DFT results

formula; symmetry; case; experiment; theory; remark; result
CsK2BiF6; R3; same cell size and shape as CsRb2BiF6; -; HSE; -; calculated Eg (direct) 6.190 eV
NaLaCoWO6; P21; at 600 kelvin; -; r2SCAN+U; -; "cutoff frequency for 50% of the phonon heat transport in 100 nm grains 57 1/cm; cutoff frequency for 90% of the phonon heat transport in 100 nm grains 360 1/cm"
C3H9AlO9; R-3; -; -; r2SCAN+rVV10; -; constant-volume specific heat capacity at 298 K 1.15 J/g·K
Ca4PTe2Cl; I4/mmm; -; -; GGA-PBEsol; -; atomic volume 28.4 Å^3/atom
Tl3PdF6; I4/m; -; -; r2SCAN shifted to the HSE06 gap; -; "n∞ 2.05; electronic part of the relative permittivity (εel) 4.19; refractive index at 589 nm 2.35; Δn (long-wavelength limit) 0.123; double refraction for 589 nm light 0.239; energy at which direct absorption first reaches 1 per micrometre 2.11 eV"
Zr2W3Si4; P21/c; -; -; r²SCAN; metallic, and in good metals electrons carry most of the heat; "bulk/shear modulus ratio 2.03; compressional wave velocity 5.92 km s⁻¹; shear wave velocity 3.23 km s⁻¹; average acoustic velocity 3.60 km s⁻¹; Debye temperature (ΘD) 429 K; minimum phonon thermal conductivity 1.1 W/m·K"
Li2CdO2; P-3m1; -; -; phonons at Γ and the response to a field (r2SCAN); -; "static permittivity entered in the AMSET transport calculation 11.8; effective polar optical phonon energy 65 meV"
TmBi2O4I; P4/mmm; holes; -; HSE; -; "maximum power factor per unit relaxation time (PF/τ) at room temperature 17 ×10¹⁰ W/(m K² s); maximum power factor per unit relaxation time (PF/τ) at 600 K 34 ×10¹⁰ W/(m K² s); maximum power factor per unit relaxation time (PF/τ) at 900 K 54 ×10¹⁰ W/(m K² s)"
TlRhPaS3; Cmcm; -; -; r²SCAN; -; "L* value 62; CIE 1976 a* coordinate 2; CIE b* -1; C* 2"
RbTlPb2F6; Amm2; -; -; HSE; -; "calculated lowest direct bandgap 4.78 eV; calculated band gap in the presence of spin-orbit coupling 4.01 eV; calculated minimum direct band gap with spin-orbit coupling 4.56 eV"
Sc3Nb2Ge3; P63/mcm; -; -; r²SCAN; -; "G 83 GPa; E 204 GPa"
Zr3SnO8; I-42m; p-type conduction; -; r2SCAN+SOC; -; "Seebeck coefficient (1e+18 cm⁻³ doping, 900 K) 887 μV K⁻¹; Seebeck coefficient (1e+19 cm⁻³ doping, 900 K) 689 μV K⁻¹; Seebeck coefficient (1e+20 cm⁻³ doping, 900 K) 491 μV K⁻¹; Seebeck coefficient (1e+21 cm⁻³ doping, 900 K) 294 μV K⁻¹"
ZnGaAlO4; Imma; -; -; Boltzmann equation in r2SCAN; -; "Wigner coherence term as a fraction of the total lattice thermal conductivity at room temperature (r2SCAN, Boltzmann transport) 1.86 %; κL anisotropy (max/min) at room temperature from the r²SCAN phonon BTE 1.06; lattice thermal conductivity along the least conductive direction at room temperature (BTE, r2SCAN) 23.05 W/m·K; mean relative spectral width of the phonon modes at room temperature from Boltzmann transport theory at the r²SCAN level 1.22 %; lattice thermal conductivity (κxx + κyy + κzz)/3 at room temperature (r2SCAN, BTE) 23.77 W/m·K"
BaSCl; Immm; -; -; r2SCAN+rVV10; -; "mh* along b 1.6 m₀; hole effective mass along the a axis 1.8 m₀"
Ce2MnO4; Fd-3m; -; -; r2SCAN+U; -; formation energy per atom -3.06 eV per atom
SrSbO3; P21/c; -; -; r2SCAN+SOC; -; "spin splitting of the valence band 0.00 meV; spin-splitting coefficient αVB 0.00 eV Å; conduction-band spin splitting 0.00 meV; SOC-induced spin-splitting parameter α (conduction band) 0.00 eV Å"
Mg2Hg4S2Te3Se; Cm; -; -; DFT-LDA; -; calculated energy gap 0.00 eV
KAc3Te4; P63/mmc; -; -; r2SCAN+rVV10; -; "G 16 GPa; E 42 GPa"
BiMnCr2O8; Cmmm; -; -; r2SCAN+U; -; "mean Bader atomic volume of bismuth 12.2 Å^3; mean Bader atomic volume of manganese 6.7 Å^3; mean Bader atomic volume of chromium 7.3 Å^3; mean Bader atomic volume of oxygen 11.6 Å^3"
Ba3P6O6N8; P-3; interstitial N; -; r2SCAN with HSE06 band edges; further charges may be stable; "no. of unpaired e⁻ (charge +3) 0.00; no. of unpaired e⁻ (charge +2) 1; no. of unpaired e⁻ (charge +1) 0.00; no. of unpaired e⁻ (charge -1) 0.00; no. of unpaired e⁻ (charge -2) 1; no. of unpaired e⁻ (charge -3) 0.00"
LaMg; Imma; same cell size and shape as LaIn; unstrained LaMg (Pm-3m): band gap = 0 eV (a metal, no gap); GGA-PBEsol; -; calculated energy gap 0.00 eV
Rb3PaNp2Se6; C2/m; -; -; r2SCAN+rVV10; -; electronic DOS at the Fermi energy 0.45 per eV per atom
MgGa2H2F6; P-3m1; -; -; r2SCAN+rVV10; -; "absolute value of the nuclear quadrupole coupling constant of gallium 60.7 MHz; highest Ga NQR frequency 30.3 MHz; electric field gradient (EFG) Vzz at hydrogen nuclei 1.18 ×10²¹ V/m²; (Vxx − Vyy)/Vzz at the H site 0.00; absolute value of the nuclear quadrupole coupling constant of hydrogen 0.082 MHz; highest H NQR frequency 0.061 MHz"
Ca4MgS5; Immm; electrons; -; HSE06+SOC; -; "maximum power factor per unit relaxation time (PF/τ) at room temperature 10 ×10¹⁰ W/(m K² s); maximum power factor per unit relaxation time (PF/τ) at 600 K 27 ×10¹⁰ W/(m K² s); maximum power factor per unit relaxation time (PF/τ) at 900 K 47 ×10¹⁰ W/(m K² s)"
Rb4OICl; Cmcm; -; -; r2SCAN+rVV10; -; "mean Bader atomic volume of rubidium 29.3 Å^3; mean Bader atomic volume of oxygen 19.6 Å^3; mean Bader atomic volume of iodine 59.6 Å^3; mean Bader atomic volume of chlorine 45.0 Å^3"
Ca2Sn2S5(100) slab; Cmc21; Ca2Sn2S5 termination above Ca2Sn2S5, from the bulk band edges; -; r2SCAN+rVV10; -; surface electron affinity 4.04 eV
ZnNbF6; P-1; -; -; r²SCAN; -; average spin moment ms per Nb site including the moments it induces 1 μ_B
Rh2Pd3Pt2; C2/m; -; -; r²SCAN; -; "electric field gradient (EFG) Vzz at rhodium nuclei -0.93 ×10²¹ V/m²; (Vxx − Vyy)/Vzz at the Rh site 0.06"
Y3NbFe8; R3m; -; -; r²SCAN; -; "electric field gradient (EFG) Vzz at niobium nuclei -1.20 ×10²¹ V/m²; (Vxx − Vyy)/Vzz at the Nb site 0.00; absolute value of the nuclear quadrupole coupling constant of niobium 9.26 MHz; highest Nb NQR frequency 1.54 MHz"
Sr3WN4; Pmn21; V on W's site; -; r2SCAN with HSE06 band edges; -; "no. of unpaired e⁻ (charge +1) 2; no. of unpaired e⁻ (charge 0) 1; no. of unpaired e⁻ (charge -1) 0.00"
cotunnite-type SnCl2; Pnma; -; a = 7.793, b = 4.43, c = 9.207 Å (diffraction, on the paper's own axes); GGA-PBE; -; "unit cell dimension a 8.131 Å; length of lattice vector b 4.297 Å; lattice constant c 10.617 Å"
MgRh3In2; P4/mmm; -; -; r²SCAN; -; "absolute value of the nuclear quadrupole coupling constant of indium 22.5 MHz; highest In NQR frequency 3.76 MHz"